DFT results

hybrid DFT (HSE06) predicts that YVIr₂Sb₂ (Pmn2₁, No. 31) has a calculated direct gap E_g,dir of 1.588 eV.
r2SCAN+rVV10 shifted to the HSE06 gap predicts that VP2H8Br6 (I4/m) has a calculated energy difference ΔE (absorption onset minus band gap) of 0.35 eV, a direct absorption onset at α = 10 μm⁻¹ of 2.34 eV, a direct optical absorption coefficient α at λ = 589 nm of 0.90 per μm and a maximum theoretical PV efficiency for a 0.5-micrometer-thick absorber (direct absorption only) of 18.8 %.
r2SCAN+U+rVV10 predicts that CoMn5O12 (C2/m) (at 600 K) has a κ_L of 41 W/m-K, a lattice thermal conductivity without isotope scattering of 41 W/m-K, a polycrystalline lattice thermal conductivity (100 nm grain size) of 30 W/m-K, a lattice thermal diffusivity α_L of 11 mm²/s, a C_V of 3.60 MJ/(m³ K) and a heat-capacity-weighted mean anharmonic linewidth relative to frequency (%) of 0.83.
DFT (r2SCAN) gives Y₃Ni₂Cu (P4/mmm, No. 123) a partial DOS of Y 4d states at E_F per eV and Y atom of 0.66, a partial DOS of Ni 3d states at E_F per eV and Ni atom of 0.44 and a partial DOS of Cu 3d states at E_F per eV and Cu atom of 0.11.
DFT (r2SCAN) predicts that TiIr2O6 (Pmn21) has a magnetization M of 0.0 Bohr magnetons per atom.
HSE06 + SOC gives holes in Cs2NaVO4 (P21/m) (remark: The holes are so heavy that they may hop rather than move in bands, which the calculation assumes) a (S²σ/τ)_max at room temperature of 15 ×10¹⁰ W/(m K² s), a (S²σ/τ)_max at T = 600 K of 17 ×10¹⁰ W/(m K² s) and a (S²σ/τ)_max at T = 900 K of 15 ×10¹⁰ W/(m K² s).
r2SCAN+U shifted to the HSE06 gap predicts that SrCaMnTiO₆ (P4mm, No. 99) has a RI (long-wavelength limit) of 2.37, an electronic contribution to the dielectric constant of 5.61, a RI at 589 nm of 2.57, a birefringence in the long-wavelength limit of 0.057, a refractive-index anisotropy at 589 nm of 0.152 and a direct absorption onset at α = 1 μm⁻¹ of 2.29 eV.
hybrid DFT (HSE06) gives Li8PbO6 (R-3) a calculated min. direct gap of 4.21 eV, a calculated fundamental gap including spin–orbit effects of 4.10 eV and a calculated lowest direct energy gap with spin–orbit effects of 4.22 eV.
MACE-MPA-0 (machine-learned potential) gives Ba₂Sc₂O₅ (C2/m, No. 12) a compression modulus of 75 GPa.
r2SCAN+rVV10 shifted to the HSE06 gap gives C₂₄H₁₆Cl₄Hg₂N₆ (P1̄, No. 2) a RI (long-wavelength limit) of 1.93, an electronic contribution to the dielectric constant of 3.71, a RI at 589 nm of 2.02, a birefringence in the long-wavelength limit of 0.263, a refractive-index anisotropy at 589 nm of 0.354 and a V_d of 11.
r2SCAN with HSE06 band edges gives the CdZnTe₂(110)–Er interface (remark: this method failed a lab check: a barrier's change between two contacts on one III–V crystal; this method failed a lab check: a barrier's change between two nitrides or other such compounds on Si or Ge; 4f levels left out) a Φ_Bn of 0.15 eV and a Φ_Bp of 1.32 eV.
DFT (r2SCAN) predicts that C₆H₆Br₂ (P3₂21, No. 154) has an E_g (r2SCAN, no SOC) of 2.19 eV.
DFT (r2SCAN) gives RbAu₄In₂ (I4/mcm, No. 140) a magnitude of the In quadrupole coupling constant of 263 MHz and a highest pure quadrupole resonance frequency of indium of 43.1 MHz.
DFT (r2SCAN) gives a small electron polaron in aragonite calcium carbonate an E_trap of 1.18 eV, a level depth from the CBM (E_CBM − E) of 3.75 eV and an energy cost of the lattice distortion of 2.57 eV.
hybrid DFT (HSE06) predicts that the O 1s XPS peak of zirconium oxide sulfide (P2₁3, No. 198) has a core-level-to-VBM binding energy difference of 527.84 eV.
DFT (r2SCAN) predicts that Fr₂RaNb₂O₇ (C2/m, No. 12) has an electric field gradient (EFG) V_zz at francium nuclei of 17.9 ×10²¹ V/m², a (V_xx − V_yy)/V_zz at the Fr site of 0.03, an electric field gradient (EFG) V_zz at radium nuclei of 3.96 ×10²¹ V/m², a (V_xx − V_yy)/V_zz at the Ra site of 0.05, an electric field gradient (EFG) V_zz at niobium nuclei of -12.1 ×10²¹ V/m² and a (V_xx − V_yy)/V_zz at the Nb site of 0.21.
r2SCAN+U shifted to the HSE06 gap gives Bi₂MnGaO₆ (P1, No. 1) a calculated energy difference ΔE (absorption onset minus band gap) of 0.24 eV, a direct absorption onset at α = 10 μm⁻¹ of 4.35 eV, a direct optical absorption coefficient α at λ = 589 nm of 0.00 per μm and a maximum theoretical PV efficiency for a 0.5-micrometer-thick absorber (direct absorption only) of 7.2 %.
hybrid DFT (HSE06) predicts that the (112̄0) facet of HfTiNbN₃ (P3m1, No. 156) (6.2 Å film) has a work function φ of 3.1 eV.
DFT (r2SCAN) predicts that Fr3Pb2F7 (I4/mmm) has an in-plane (ab) hole effective mass of 0.42 m₀.
Stillinger-Weber (force field) gives Cd₂Hg₃Te₅ (R3m, No. 160) (-3% biaxial strain in the (0001) plane, other dimensions held) a minimum optical phonon frequency ω_min at the Γ point (imaginary modes negative) of 23.53 cm^-1.
DFT (PBEsol) gives UCuP2 (I4/mmm) (+4.5% biaxial strain in the (001) plane) an a-axis length of 3.890 angstrom, a unit-cell parameter c of 17.15 angstrom, a ρ_calc of 9.306 g/cm^3, an average nearest-neighbor distance of 2.567 angstrom, a minimum first-shell distance around Cu of 2.413 angstrom and a longest Cu–X distance (X = first-shell neighbor) of 2.751 angstrom. Measurements on unstrained UCuP2 (I4/mmm) find a = 3.803 Å (tabulated in-plane U-U distance). Measurements on unstrained UCuP2 (tetragonal) find a density of 9.01 g/cm³.
DFT (PBEsol) predicts that spinel zinc cobaltite (remark: the highest polar mode's) has an ω_TO(Γ) of 637 cm^-1.
r2SCAN+rVV10 gives amorphous Ta59Hf41 oxide (remark: a learned potential made the glass) a density d of 8.14 g/cm^3.
PET-MAD-S 1.6 (machine-learned potential) gives Mg₃ZnTe₄ (R3̄m, No. 166) an average volume per atom of 26 A^3/atom.
r2SCAN+rVV10 predicts that rock-salt NiO(100) on cubic InP(100) has an interfacial work of separation of 1.05 J/m2, a shortest interatomic distance across the interface of 2.21 angstrom and an interfacial dipole of -0.22 eV.
DFT (r2SCAN) predicts that CaY₃Cu₄ (R3̄m, No. 166) has a L* of 68, an a* of 4, a CIELAB b* (+ yellow, − blue) of 9 and a C* value in CIELAB color space of 9.
PET-OMat-S (machine-learned potential) gives Sr₂AgSb (R3̄m, No. 166) a formation enthalpy of -0.7 eV/atom.
DFT (r2SCAN) gives MnIn₄SnS₈ (R3m, No. 160) (at 600 K) (remark: metallic, and in good metals electrons carry most of the heat; the lattice part leaves out scattering by electrons, so may be too high) a κ_L,a of 1.2 W/m-K, a phonon thermal conductivity along b of 1.2 W/m-K and a κ_L,c of 1.0 W/m-K.
r2SCAN+rVV10 gives Ra₂PoF₂ (I4/mmm, No. 139) a shortest Ra–F bond length of 2.73 angstrom and a shortest Ra–Po bond length of 3.83 angstrom.
DFT (r2SCAN) predicts that Ba₃Ca (Immm, No. 71) has a Fermi-level density of states of 0.55 per eV per atom.
DFT (r2SCAN) predicts that Ca₅Zn₄ (C2/m, No. 12) has a partial DOS of Ca 3d states at E_F per eV and Ca atom of 0.74 and a partial DOS of Zn 3d states at E_F per eV and Zn atom of 0.006.
r2SCAN shifted to the HSE06 gap gives NaGaH₃ (P2₁/c, No. 14) a direct absorption onset at α = 1 μm⁻¹ of 4.63 eV, a calculated energy difference ΔE (absorption onset minus band gap) of 0.29 eV, a direct absorption onset at α = 10 μm⁻¹ of 4.87 eV, a direct optical absorption coefficient α at λ = 589 nm of 0.00 per μm and a maximum theoretical PV efficiency for a 0.5-micrometer-thick absorber (direct absorption only) of 0.0 %.